First-principles data

ScRh3O6 in Cmmm | r2SCAN meta-GGA | formation energy relative to the convex hull 47 meV/atom | cohesive energy of the solid 5.33 eV/atom | density of states at the Fermi energy 0.36 per eV per atom | band-structure Sommerfeld coefficient γ_band 8.5 mJ/(mol K²) | theoretical density 6.75 g/cm^3
ThRh4B4 in P42/nmc | r2SCAN meta-GGA | formation energy relative to the convex hull 46 meV/atom | cohesive energy of the solid 6.46 eV/atom | density of states at the Fermi energy 0.35 per eV per atom | band-structure Sommerfeld coefficient γ_band 7.38 mJ/(mol K²) | theoretical density 10.51 g/cm^3 | heat of formation with spin-orbit effects included -0.630 eV/atom
MnPt6Zn5 in Cmmm | r2SCAN meta-GGA | formation energy relative to the convex hull 7 meV/atom | cohesive energy of the solid 4.37 eV/atom | density of states at the Fermi energy 0.24 per eV per atom | band-structure Sommerfeld coefficient γ_band 6.7 mJ/(mol K²) | theoretical density 15.05 g/cm^3 | heat of formation with spin-orbit effects included -0.616 eV/atom
NbVSb4 in Cm | r2SCAN meta-GGA | formation energy relative to the convex hull 51 meV/atom | cohesive energy of the solid 3.75 eV/atom | density of states at the Fermi energy 0.16 per eV per atom | band-structure Sommerfeld coefficient γ_band 2.22 mJ/(mol K²) | theoretical density 7.96 g/cm^3 | heat of formation with spin-orbit effects included -0.203 eV/atom
Pd4PtAu5 in P-1 | r2SCAN meta-GGA | formation energy relative to the convex hull 30 meV/atom | cohesive energy of the solid 3.99 eV/atom | density of states at the Fermi energy 0.61 per eV per atom | band-structure Sommerfeld coefficient γ_band 14.3 mJ/(mol K²) | theoretical density 16.46 g/cm^3 | heat of formation with spin-orbit effects included -0.079 eV/atom
Ca5ZnPb3 in P63/mcm | r2SCAN meta-GGA | formation energy relative to the convex hull 53 meV/atom | cohesive energy of the solid 2.85 eV/atom | density of states at the Fermi energy 0.73 per eV per atom | band-structure Sommerfeld coefficient γ_band 15.39 mJ/(mol K²) | theoretical density 5.52 g/cm^3 | heat of formation with spin-orbit effects included -0.618 eV/atom
CaNi2Ge in Pmmn | r2SCAN meta-GGA | formation energy relative to the convex hull 8 meV/atom | cohesive energy of the solid 4.26 eV/atom | density of states at the Fermi energy 0.43 per eV per atom | band-structure Sommerfeld coefficient γ_band 4.08 mJ/(mol K²) | theoretical density 5.47 g/cm^3
CuMo6Se6 in C2/m | r²SCAN+rVV10 | formation energy relative to the convex hull 83 meV/atom | cohesive energy of the solid 4.77 eV/atom | density of states at the Fermi energy 0.38 per eV per atom | band-structure Sommerfeld coefficient γ_band 11.7 mJ/(mol K²) | theoretical density 6.79 g/cm^3
ScZrSeS in R3m | r2SCAN meta-GGA | formation energy relative to the convex hull 111 meV/atom | cohesive energy of the solid 5.55 eV/atom | density of states at the Fermi energy 0.79 per eV per atom | band-structure Sommerfeld coefficient γ_band 7.44 mJ/(mol K²) | theoretical density 5.42 g/cm^3
Ag2PbInBr8 in P2/m | r²SCAN+rVV10 | formation energy relative to the convex hull 54 meV/atom | cohesive energy of the solid 2.69 eV/atom | density of states at the Fermi energy 0.44 per eV per atom | band-structure Sommerfeld coefficient γ_band 12.4 mJ/(mol K²) | theoretical density 5.39 g/cm^3 | heat of formation with spin-orbit effects included -0.675 eV/atom
Hf2Rh3In in P4/mmm | r2SCAN meta-GGA | formation energy relative to the convex hull 60 meV/atom | cohesive energy of the solid 6.08 eV/atom | density of states at the Fermi energy 0.54 per eV per atom | band-structure Sommerfeld coefficient γ_band 7.62 mJ/(mol K²) | theoretical density 12.65 g/cm^3 | heat of formation with spin-orbit effects included -0.841 eV/atom
SrAu2Sn2 in I4/mmm | r2SCAN meta-GGA | formation energy relative to the convex hull 48 meV/atom | cohesive energy of the solid 3.57 eV/atom | density of states at the Fermi energy 0.39 per eV per atom | band-structure Sommerfeld coefficient γ_band 4.65 mJ/(mol K²) | theoretical density 9.41 g/cm^3 | heat of formation with spin-orbit effects included -0.546 eV/atom
Pd8CuIn2 in C2/m | r2SCAN meta-GGA | formation energy relative to the convex hull 62 meV/atom | cohesive energy of the solid 4.10 eV/atom | density of states at the Fermi energy 0.40 per eV per atom | band-structure Sommerfeld coefficient γ_band 10.4 mJ/(mol K²) | theoretical density 11.14 g/cm^3
LaPd4CuZn2 in R-3m | r2SCAN meta-GGA | formation energy relative to the convex hull 85 meV/atom | cohesive energy of the solid 3.95 eV/atom | density of states at the Fermi energy 0.43 per eV per atom | band-structure Sommerfeld coefficient γ_band 8.08 mJ/(mol K²) | theoretical density 9.30 g/cm^3
Sr7CaMn2Fe6O24 in Amm2 | r²SCAN+U | formation energy relative to the convex hull 19 meV/atom | density of states at the Fermi energy 0.12 per eV per atom | band-structure Sommerfeld coefficient γ_band 11.2 mJ/(mol K²) | theoretical density 5.46 g/cm^3
BaGe3 in P63/mmc | r2SCAN meta-GGA | formation energy relative to the convex hull 83 meV/atom | cohesive energy of the solid 3.81 eV/atom | density of states at the Fermi energy 0.34 per eV per atom | band-structure Sommerfeld coefficient γ_band 3.20 mJ/(mol K²) | theoretical density 5.66 g/cm^3 [experiment: BaGe3 (I4/mmm): Sommerfeld coefficient = 6.32 mJ/(mol K²) (from the heat capacity, on a polycrystal)]